Q: What does r2SCAN+rVV10 with HSE06 band edges give for R-3m CdCN<sub>2</sub>(01-12) grown on P4/nmm WO<sub>3</sub>(001)?
A: The valence-band edge of CdCN<sub>2</sub> above that of WO<sub>3</sub> is 1.77 eV and the conduction-band edge of CdCN<sub>2</sub> above that of WO<sub>3</sub> is 3.70 eV.

Task: estimate the r2SCAN+rVV10 result for defect chalcopyrite Ga<sub>2</sub>HgTe<sub>4</sub>.
Answer: convex hull distance ΔE<sub>hull</sub> 0.0 meV per atom, E<sub>coh</sub> 2.75 eV/atom, D<sub>calc</sub> 6.34 g cm⁻³ and SOC-corrected formation energy -0.349 eV/atom
Experiment gives it a density of 6.42 g/cm³ (direct experimental density, not x-ray).

Task: estimate the SevenNet-l3i5 (machine-learned potential) result for Nb<sub>5</sub>Ti (Cmmm, no. 65) (at 10 GPa).
Answer: lowest zone-center optical phonon frequency (negative if imaginary) 91.29 1/cm

Q: What does r2SCAN+U+rVV10 give for MnH2Cl6 (C2/c, monoclinic)?
A: The magnetization M is 0.33 μB per atom.

Task: estimate the r2SCAN+rVV10 result for Al(111) on TaB(101) (CrB structure).
Answer: interface separation energy 3.26 J/m2, min(W<sub>sep</sub>, 2γ_metal) 2.06 J/m2, contact angle θ 0 deg and interfacial distance 1.68 Å

Q: What does r2SCAN+rVV10 give for the Im-3m Na(110)/Cc Cu<sub>2</sub>SiSe<sub>3</sub>(010) interface?
A: The minimum distance across the interface d<sub>min</sub> is 2.87 Å and the interfacial dipole is -1.30 eV.

Task: estimate the r2SCAN+U result for NpInTl<sub>2</sub>I<sub>6</sub> (R3, no. 146).
Answer: mean atomic volume 48.2 Å^3/atom

Q: What does r²SCAN give for Na2ZnSi2O6 (C2/c)?
A: The hole effective mass at 10° from [101] is 1.3 m₀, the hole effective mass at 17° from [10−1] is 4.7 m₀ and the b-axis hole mass m<sub>h</sub>,b is 5.5 m₀.

Task: estimate the r2SCAN+rVV10 result for Pd(001) on Si-ended Ti3SiC2(0001) (312 MAX structure) (remark: this method failed its lab check).
Answer: interface separation energy 5.35 J/m2, min(W<sub>sep</sub>, 2γ_metal) 4.20 J/m2 and contact angle θ 0 deg

Q: What does r²SCAN give for 189Os Mössbauer spectroscopy of OsCsO<sub>4</sub> (I4<sub>1</sub>/a, no. 88)?
A: The Os Mössbauer isomer shift with respect to the ¹⁸⁹Ir source is -2.70 mm/s.

Task: estimate the r²SCAN result for AlGa<sub>2</sub>Ni<sub>4</sub>Zr (R-3m, no. 166).
Answer: color coordinate L* 78, a* coordinate in CIELAB color space -4, b* value 10 and chroma C* 11

Task: estimate the r2SCAN+rVV10 result for RuIBr2 (Amm2).
Answer: 4d-projected electron count per Ru site in the occupied bands 6.9, normalized first moment of the occupied Ru 4d projected density of states about E<sub>F</sub> -2.43 eV, 5p-projected electron count per I site in the occupied bands 5.0, normalized first moment of the occupied I 5p projected density of states about E<sub>F</sub> -2.83 eV, 4p-projected electron count per Br site in the occupied bands 5.2 and normalized first moment of the occupied Br 4p projected density of states about E<sub>F</sub> -3.26 eV

Q: What does rVV10 give for ZrSe<sub>3</sub> (P2<sub>1</sub>/m, no. 11)?
A: The average DOS within approximately ±0.4 eV of the Fermi level is 0.117 states/eV per atom.

Task: estimate the r2SCAN+rVV10 result for the F-43m BAs(110)/P-6m2 GaSe(0001) interface.
Answer: work of separation per unit area 0.26 J/m2, minimum distance across the interface d<sub>min</sub> 3.66 Å and interfacial dipole 0.04 eV

Q: What does SevenNet-l3i5 (machine-learned potential) give for Ru<sub>3</sub>CaB<sub>2</sub> (P6/mmm, no. 191)?
A: The E<sub>f</sub> is -0.34 eV/atom.

Q: What does PET-MAD-S 1.6 (machine-learned potential) give for Cu<sub>3</sub>Si (P4/mmm, no. 123)?
A: The E<sub>f</sub> is -0.03 eV/atom.
Measurements on Cu3Si (phase not stated) find a formation enthalpy of -13.6 kJ/mol.

Task: estimate the r²SCAN result for Sn<sub>2</sub>Pd<sub>7</sub>Ba<sub>3</sub> (R-3m, no. 166).
Answer: real part of the relative permittivity at 633 nm 0.21 and imaginary part of the relative permittivity at 633 nm 17

Task: estimate the r2SCAN+U with independent particles and r2SCAN+U's gap, at long wavelengths result for CuO (P6<sub>2</sub>22, no. 180).
Answer: IPA birefringence Δn(0) in the static limit 0.350 and long-wavelength refractive index (IPA) 2.77
Measurements on CuO (tenorite, C2/c) find a size of the birefringence of 0.54 (single crystal) and a refractive index of 2.63 (at 589 nm, single value given for biaxial crystal).

Q: What does r2SCAN+rVV10 give for In2TeS2 (I41md) (at 600 K)?
A: The lattice thermal conductivity along the a axis within a single 100 nm grain is 0.62 W m⁻¹ K⁻¹, the κ<sub>L</sub> along b in a single 100 nm grain is 0.62 W m⁻¹ K⁻¹ and the grain-interior phonon thermal conductivity parallel to c at 100 nm grain size is 0.60 W m⁻¹ K⁻¹.

Q: What does r2SCAN+U shifted to the HSE06 gap give for Li2Co(PO4)F (Pnma)?
A: The direct absorption onset at α = 1 μm⁻¹ is 5.13 eV, the theoretical E<sub>onset</sub> − E<sub>g</sub> is 0.27 eV, the direct absorption onset at α = 10 μm⁻¹ is 6.17 eV, the absorption coefficient at 589 nm from direct transitions is 0.00 per μm and the maximum theoretical PV efficiency for a 0.5-micrometer-thick absorber (direct absorption only) is 0.0 %.

Task: estimate the r2SCAN+U result for MoW<sub>3</sub>Cu<sub>4</sub>O<sub>16</sub> (P1, no. 1).
Answer: largest sphere-integrated spin magnetic moment 0.73 μ_B

Task: estimate the r2SCAN+rVV10 result for C<sub>6</sub>H<sub>8</sub>AgBrN<sub>2</sub> (P2<sub>1</sub>/c, no. 14).
Answer: convex hull distance ΔE<sub>hull</sub> 191 meV per atom, E<sub>coh</sub> 4.51 eV/atom and D<sub>calc</sub> 2.55 g cm⁻³

Task: estimate the DD-r2SCANH result for arsenic substituting for tellurium (As<sub>Te</sub>) in PdLi<sub>2</sub>TeO<sub>6</sub> (R3, no. 146) (1 in 4).
Answer: theoretical maximum gap around the Fermi energy 2.911 eV, theoretical E<sub>gap</sub> (HOMO-LUMO) 0.922 eV, total magnetization of the cell 1 μ_B and max. atomic spin moment m<sub>s</sub> 0.130 μ_B

Task: estimate the r²SCAN result for a neutral titanium-site vacancy (V<sub>Ti</sub>) in TiZr<sub>3</sub>Ba<sub>4</sub>O<sub>12</sub> (I4mm, no. 107) (Ti-rich).
Answer: formation energy before geometry optimization 18.23 eV and change in total magnetization 2 μ_B

Q: What does r2SCAN+rVV10 give for Fd-3m LaNi2(110) on R-3m LiPb(11-20)?
A: The work of separation per unit area is 1.78 J/m2, the minimum distance across the interface d<sub>min</sub> is 2.57 Å and the contact potential is -1.15 eV.

Task: estimate the HSE06, of the electrons alone, at long wavelengths result for PbTiO3 (R3m).
Answer: refractive index anisotropy (Δn) 0.160 and refr. index 2.457
As measured, PbTiO3 (P4mm) has a refractive index of 2.668 (ceramic, at 633 nm, 300 K, ellipsometry).

Task: estimate the r2SCAN + spin-orbit coupling result for Hg<sub>2</sub>NaCsBr<sub>6</sub> (R-3, no. 148).
Answer: valence-band spin-splitting energy 0.00 meV, valence-band linear Rashba/Dresselhaus spin-splitting coefficient 0.00 eV Å, spin-splitting energy ΔE (CB) 0.00 meV and coefficient α of the linear-in-k spin splitting in the conduction band 0.00 eV Å

Q: What does HSE give for pseudocubic Si3P4 (P-43m)?
A: The HSE06 bulk modulus is 79 GPa, the G<sub>HSE06</sub> is 64 GPa and the Young's modulus calculated with HSE06 is 150 GPa.

Task: estimate the r2SCAN+U result for Li<sub>3</sub>V<sub>2</sub>P<sub>3</sub>O<sub>12</sub> (P2<sub>1</sub>/c, no. 14).
Answer: average atomic basin volume of lithium from Bader analysis 3.3 Å³, average atomic basin volume of vanadium from Bader analysis 8.0 Å³, average atomic basin volume of phosphorus from Bader analysis 2.8 Å³ and average atomic basin volume of oxygen from Bader analysis 15.7 Å³

Task: estimate the r2SCAN+rVV10 result for Sr3SnS4 (Pmm2).
Answer: 5s-projected electron count per Sn site in the occupied bands 1.9, DOS-weighted average of E − E<sub>VBM</sub> over occupied Sn 5s states -5.77 eV, 5p-projected electron count per Sn site in the occupied bands 1.7, 3p-projected electron count per S site in the occupied bands 5.2 and DOS-weighted average of E − E<sub>VBM</sub> over occupied S 3p states -2.71 eV

Q: What does r²SCAN give for GaTaIr<sub>2</sub> (Fm-3m, no. 225)?
A: The largest atomic magnetic moment is 0.71 μ_B, the magnetisation μ<sub>0M</sub> is 0.34 T, the abs(P(E<sub>F</sub>)) is 3 % and the energy by which FM order is favored over the best competing order is 26 meV per magnetic atom.

Q: What does r2SCAN+rVV10 with HSE06 band edges give for Pmmm KAuO2(011) on F-43m TbNiSb(110) (remark: 4f levels left out)?
A: The valence-band edge of KAuO<sub>2</sub> above that of TbNiSb is -1.86 eV and the conduction-band edge of KAuO<sub>2</sub> above that of TbNiSb is 0.59 eV.